Compound & Symmetry & System & Functional & Remark & Result & expt. \\
\hline
Rh4Ni & I4/m, no. 87 & under 2.5 GPa pressure & r2SCAN meta-GGA & without LO-TO splitting & highest zone-center phonon frequency 237 cm-1 & - \\
MgSnF4 & C2/c, no. 15 & - & HSE06 hybrid DFT & - & electronic permittivity 2.75; refractive index 1.66; birefringence 0.072; reflectance below the gap 0.061; electronic polarisability 7.32 Å³ per formula unit & - \\
BaAuCrTe3 & P21/m, no. 11 & - & HSE06 hybrid DFT & - & calculated band gap 0.38 eV & - \\
CuCd2(PO4)2 & P-1, no. 2 & - & r²SCAN and HSE06 & - & electronic permittivity 2.99; ionic permittivity 4.13; refractive index 1.73; birefringence 0.097; reflectance below the gap 0.072; electronic polarisability 15.7 Å³ per formula unit & - \\
rock salt CrN & - & - & r²SCAN-L & without LO-TO splitting & highest zone-center phonon frequency 365 cm-1 & CrN (Fm-3m): highest zone-centre phonon = 403 cm⁻¹ (film, 300 K, far-infrared ellipsometry) \\
Pd2TeSe6 & P-31m, no. 162 & - & r²SCAN+rVV10 & - & nearest neighbours (Pd–Se) 2.56 Å; nearest neighbours (Te–Se) 2.78 Å & - \\
Sr4P2Te & Fd-3m, no. 227 & n-type carriers & HSE06 + spin-orbit coupling & - & highest power factor over relaxation time (300 K) 2.5 ×10¹⁰ W/(m K² s); highest power factor over relaxation time (600 K) 6.5 ×10¹⁰ W/(m K² s); highest power factor over relaxation time (900 K) 11 ×10¹⁰ W/(m K² s) & - \\
6H-BaTiO3 (10-10) surface & - & outermost layer 2 O, subsurface Ba2Ti2O2, from the bulk band edges & r2SCAN meta-GGA & - & surface ionization energy 4.85 eV & - \\
Li2O & Fm-3m, no. 225 & substitutional N impurity at the O site & r²SCAN with HSE06 band edges & - & zero phonon line (electron capture at charge 0) 3.56 eV; relaxation energy (electron capture at charge 0) 1.02 eV; mean phonon energy (electron capture at charge 0) 82 meV; lower bound on the Huang Rhys factor (electron capture at charge 0) 12.5; classical barrier to nonradiative capture (electron capture at charge 0) 1.57 eV; emission peak if radiative (electron capture at charge 0) 2.54 eV & - \\
Pd4AsN7 & R3, no. 146 & - & r2SCAN meta-GGA & - & volume 12.1 Å³/atom & - \\
Heusler LiNi2Ge & Fm-3m & - & r2SCAN meta-GGA & - & electron phonon coupling lambda 0.36; three lowest branches share of lambda 60 %; superconducting temperature 0.00 K; superconducting temperature anisotropic 0.19 K; Sommerfeld coefficient with phonon enhancement 7.5 mJ/(K² mol of formula units); states of both spins at Fermi level 0.59 per eV per atom & - \\
Y3Co4Ge4 & Immm & - & r²SCAN + spin-orbit coupling & - & spin magnetisation 0.11 T & - \\
Ca2HfTiO6 & P21/m, no. 11 & neutral O vacancy, under oxygen-rich conditions & r2SCAN meta-GGA & - & formation energy 5.56 eV & - \\
Co2O3 & Pbcn, no. 60 & - & HSE06 hybrid DFT & - & calculated least direct gap 3.60 eV; calculated band gap with spin-orbit coupling 3.60 eV & Co2O3 (phase not stated): band gap = 1.8 eV (approximate value) \\
InGaZnO4 & P2/m & Sn on Ga's site next to a vacancy of In, an ordered alloy & HSE06 hybrid DFT & Sn_Ga–v_In(+2) can rearrange into a lower defect; the host may rearrange around Sn_Ga–v_In(+2); a lower state of Sn_Ga–v_In(+2) may be missing; Sn_Ga–v_In can rearrange into a lower defect; the host may rearrange around v_In(0) & binding energy (positive if they attract) (Sn_Ga(+1) + v_In(0) + h⁺ → Sn_Ga–v_In(+2)) 0.79 eV & - \\
Ag2CdSiSe4 & I-42m, no. 121 & - & r2SCAN meta-GGA & signs depend on the cell's orientation & second-harmonic coefficient (d14) -20.8 pm/V & - \\
TiSn3O8 & Immm & - & r2SCAN meta-GGA & - & rms displacement along one axis at 298 K (Ti) 0.064 Å; rms displacement along one axis at 298 K (Sn) 0.056 Å; rms displacement along one axis at 298 K (O) 0.073 Å & - \\
BaPdSnSb & Cmcm, no. 63 & - & r²SCAN+rVV10 & - & electrons per atom (filled shells, Ba 5p) 6.0; band centre from the Fermi level (filled shells, Ba 5p) -13.66 eV; electrons per atom (filled shells, Pd 4d) 9.4; band centre from the Fermi level (filled shells, Pd 4d) -3.35 eV; electrons per atom (filled shells, Sn 5s) 1.5; band centre from the Fermi level (filled shells, Sn 5s) -7.31 eV & - \\
BaSrMgTeO6 & F-43m, no. 216 & n-type carriers & r²SCAN + spin-orbit coupling & - & Seebeck coefficient at 900 K (doping 1e+18 per cm³) -516 μV/K; Seebeck coefficient at 900 K (doping 1e+19 per cm³) -320 μV/K; Seebeck coefficient at 900 K (doping 1e+20 per cm³) -142 μV/K & - \\
SrFeP2O7 & P21/c, no. 14 & - & r²SCAN+U & - & bulk over shear modulus 1.79; longitudinal sound speed 5.71 km/s; transverse sound speed 3.23 km/s; mean sound speed 3.59 km/s; Debye temperature 456 K; minimum lattice thermal conductivity 1.2 W/(m K) & - \\
MnIr3 & P2/m & - & PBEsol+DMFT & - & largest lasting moment of a d shell in the paramagnet 3.031 μB; largest instantaneous moment of a d shell 3.354 μB & - \\
Ir2FeNi & I-4m2, no. 119 & - & DFT (PBEsol) & - & longitudinal speed of sound in a polycrystal 5.264 km/s; transverse speed of sound in a polycrystal 2.897 km/s; elastic Debye temperature 415.0 K & - \\
Ca2Ni3O8 (310) surface & C2/m, no. 12 & outermost layer O, subsurface O and Ni & r²SCAN+U & - & surface energy 1.44 J/m2 & - \\
MgCd4Te5 & R3m, no. 160 & [1-100] axis strained uniaxially by +2.25% & vdW-DF3-opt1 & - & calculated band gap 0.66 eV & - \\
Ca3La3(BO3)5 & P63mc, no. 186 & - & r2SCAN meta-GGA & - & energy above hull 0.0 meV/atom; cohesive energy 6.79 eV/atom; density 4.50 g/cm³ & - \\
Pb3S2BrCl & Cm, no. 8 & - & AM05 & - & mean electron effective mass 0.31 m_e & - \\
Tl8SnO6 & R-3, no. 148 & - & r²SCAN+rVV10 & - & mean Bader charge (Tl) 0.61 e; mean Bader charge (Sn) 2.47 e; mean Bader charge (O) -1.22 e & - \\
KNaGeO3 & Pna21, no. 33 & - & r2SCAN meta-GGA & signs depend on the cell's orientation & second-harmonic coefficient (d32) 0.48 pm/V; second-harmonic coefficient (d31) 0.04 pm/V; second-harmonic coefficient (d33) 0.02 pm/V & - \\
Ag2SnGeS4 & Pmn21, no. 31 & substitutional N impurity at the S site, Wyckoff site 2a, x = 0, y = 0.66, z = 0.61 & r²SCAN with HSE06 band edges & - & unpaired electrons (charge 0) 1; unpaired electrons (charge -1) 0.00 & - \\
Mg2La2Sb2As & I4/mmm, no. 139 & - & HSE06 hybrid DFT & - & formation energy -0.97 eV/atom & - \\
Ag2SeO3 & P21/c, no. 14 & substitutional Cl impurity at the O site, 4e (0.27, 0.53, 0.31) & HSE06 hybrid DFT & - & transition level above valence band (+1/0) 1.81 eV; transition level below conduction band (+1/0) 1.53 eV; transition level above valence band (0/-1) 2.12 eV; transition level below conduction band (0/-1) 1.23 eV & - \\
Rb2SnSb2Se6 & P-3 & - & r²SCAN+rVV10 & - & nearest neighbours (Sb–Se) 2.59 Å; nearest neighbours (Sn–Se) 2.71 Å; nearest neighbours (Rb–Se) 3.48 Å & - \\